[PET-OMat, harmonic, at constant volume, on a structure that the potential relaxed and DFT didn't] Ni2O5Y2 in P2_1/m: harmonic heat capacity at 298 K by a learned potential = 183.6 J/(mol K)
[DFT-r2SCAN] Ag3Sr2Zn5 in P-4m2: energy above hull = 55 meV/atom, cohesive energy = 2.15 eV/atom, states at Fermi level = 0.43 per eV per atom, unenhanced Sommerfeld coefficient = 10.0 mJ/(mol K²), density = 6.45 g/cm³
[DFT-r2SCAN] As2Pd2Sr in I4/mmm: superconducting gap = 0.23 meV, gap spread = 79 %, London penetration depth = 52 nm, coherence length = 400 nm, Sommerfeld coefficient with phonon enhancement = 7.0 mJ/(K² mol of formula units), states of both spins at Fermi level = 0.36 per eV per atom [experiment: Sommerfeld coefficient 6.45 mJ/(mol K²) (at low temperatures, from the normal-state heat capacity, on a single crystal)]
[r2SCAN+rVV10] PdRb2Se2 in Immm: vibrational entropy (50 K) = 38.0 J/(mol K), vibrational entropy (100 K) = 94.5 J/(mol K), vibrational entropy (200 K) = 170.0 J/(mol K), vibrational entropy (298 K) = 217.5 J/(mol K), vibrational entropy (600 K) = 303.0 J/(mol K), vibrational entropy (1000 K) = 366.5 J/(mol K)